TeSe3O (P1, No. 1), +2% biaxial strain in the (010) plane | DFT-HSE06 | a-axis lattice constant 4.589 angstrom | unit-cell edge length b 6.411 angstrom | c lattice constant 10.66 angstrom | crystal density 4.200 g/cm3 | average nearest-neighbor distance ⟨d_NN⟩ 2.160 angstrom
Sc5Co2Ag (Fmmm, No. 69) | DFT-r2SCAN | a-axis lattice constant 10.05 angstrom | unit-cell edge length b 10.05 angstrom | c lattice constant 12.07 angstrom
marcasite-type RuAs2 (Pnnm) | DFT-HSE06 | a-axis lattice constant 5.406 angstrom | unit-cell edge length b 6.179 angstrom | c lattice constant 2.967 angstrom [experiment: a = 5.41, b = 6.17 Å (on the paper's own axes)]
RbSc(SeO3)2 (P63mc, No. 186) | DFT-PBEsol | a-axis lattice constant 5.616 angstrom | c lattice constant 12.132 angstrom [experiment: a = 5.593, c = 12.233 Å (298 K, diffraction)]